Simulation summary

Ni₂PdO₄ (Fd3̄m, No. 227), double counting: fixed, kelvin: 600
functional: PBEsol+DMFT at 600 K with a fixed double counting, paramagnetic
DMFT bandgap E_g in the PM phase: 0.0 eV
m*/m_DFT from DMFT: 1.9
electronic specific heat coefficient γ per formula unit from dynamical mean-field theory: 13.6 mJ/(mol K²)
largest dynamically screened local magnetic moment along a single axis in the paramagnetic phase (DMFT): 0.5 μ_B
largest unscreened (instantaneous) local moment along one axis within DMFT: 1.42 μ_B

BeBrCl (Pmm2)
functional: r2SCAN+rVV10
lowest optical phonon frequency: 131 cm-1
highest Γ-point phonon frequency including LO–TO splitting: 659 cm-1
total width Δω of the hyperbolic spectral ranges: 189 cm-1
lowest polar phonon frequency: 396 cm-1

Bi₄Te₂S (R3̄m, No. 166)
functional: r2SCAN+rVV10
−ε′/ε″ (633 nm): 0.00
R at 633 nm: 55 %

NaGaCl₄ (P2₁2₁2₁, No. 19)
functional: HSE
theoretical minimum direct energy gap: 5.89 eV

CsRbPtCl₃Br₃ (R3m, No. 160)
functional: GGA-PBE
density ρ: 4.128 g/cc
average nearest-neighbor distance ⟨d_NN⟩: 2.722 angstrom
cell parameter a: 7.541 angstrom
length of lattice vector c: 18.61 angstrom
average nearest-neighbor distance around Rb (CN = 12): 3.788 angstrom
average nearest-neighbor distance around Cs (CN = 12): 3.788 angstrom

KLiO (Cmce, No. 64), temperature: 300, carriers: electrons, doping: 19
functional: r2SCAN's bands with HSE06's correction to the gap (without spin-orbit coupling)
theoretical bandgap used in the calculation: 4.01 eV

K₂BaO₂ (P3̄m1, No. 164)
functional: r²SCAN
electronic contribution to the dielectric constant: 3.34

Lu₂VW₂Si₄ (P2₁/c, No. 14)
functional: GGA-PBE
shear modulus: 103 GPa
Young's modulus: 256 GPa

KLi₃TiSe₄ (P4̄3m, No. 215), temperature: 600, doping: 21
functional: a constant relaxation time in r2SCAN with spin-orbit coupling
n-type Seebeck coefficient S (CRTA, n = 10²¹ cm⁻³, T = 600 K): -175 μV/K
p-type Seebeck coefficient S (CRTA, p = 10²¹ cm⁻³, T = 600 K): 165 μV/K

LiInW₂O₈ (P2, No. 3)
functional: PET-OMat-S (machine-learned potential)
mean atomic volume: 12.2 Å3/atom
experimental value: LiInW2O8 (C2/c): volume = 11.47 Å³/atom (293 K, diffraction)

gray antimony (Sb), +2% (0001) biaxial strain, out-of-plane dimension fixed
functional: PET-OMAD-S (machine-learned potential)
ΔE vs. the undeformed cell: 7.713 meV atom⁻¹
avg. in-plane stress (+ = tension): 2.036 GPa

EuVO₄ (I4₁/amd, No. 141)
functional: the free ion's multiplets
free-ion μ_eff of the f ion at room temperature: 3.1 μ_B

K₄S₃Cl₂ (Pmc2₁, No. 26)
functional: r2SCAN+rVV10
density ρ: 2.11 g/cc
ΔE vs. competing phases: 21 meV atom⁻¹
cohesion energy: 3.26 eV per atom

NdAuSn (P6₃mc, No. 186)
functional: GGA-PBE
mean atomic volume: 25.4 Å3/atom

SbAsO₃ (C2/c, No. 15)
functional: r2SCAN+rVV10
density ρ: 4.93 g/cc
ΔE vs. competing phases: 35 meV atom⁻¹
cohesion energy: 4.24 eV per atom

FeSeS (P2/m, No. 10), (1,1) superlattice
functional: GGA-PBE
mean atomic volume: 15.3 Å3/atom

TaSnSe4 (P2/m), sheet, 2 layers
functional: optB88-vdW
cleavage energy: 0.38 J/m2

KMn₂O₄ (C2/m, No. 12)
functional: GGA-PBE
maximum atomic magnetic moment μ_max: 2.65 μ_B
μ_0M_s: 0.04 T
magnitude of the spin polarisation of the Fermi-level density of states: 16 %
energy of the lowest non-ferromagnetic order relative to the ferromagnetic state: -14 meV per magnetic atom

rock-salt CaSe (Fm3̄m, No. 225)
functional: HSE
theoretical bandgap energy: 3.01 eV
experimental value: band gap = 3.85 eV (NaCl type, single crystal, 2 K, indirect, X conduction band to Γ valence band)

Cd2HgS3 (P3m1)
functional: WC
theoretical bandgap energy: 0.30 eV

RuNiGe2 (P21), (100) surface, 14.1 Å film
functional: GGA-PBEsol
theoretical bandgap energy: 0.00 eV

β-tin Si
functional: GGA-PBE
remark: doubtful: it includes the strain energy of another functional's geometry
E − E_lonsdaleite: 277.6 meV atom⁻¹

MgNi(CN2)2 (Pnnm)
functional: r2SCAN+rVV10
maximum atomic magnetic moment μ_max: 1.56 μ_B
μ_0M_s: 0.00 T
energy of the lowest non-ferromagnetic order relative to the ferromagnetic state: -4.2 meV per magnetic atom

Tl₂PdSiS₄ (I4/mcm, No. 140)
functional: HSE
theoretical bandgap energy: 0.98 eV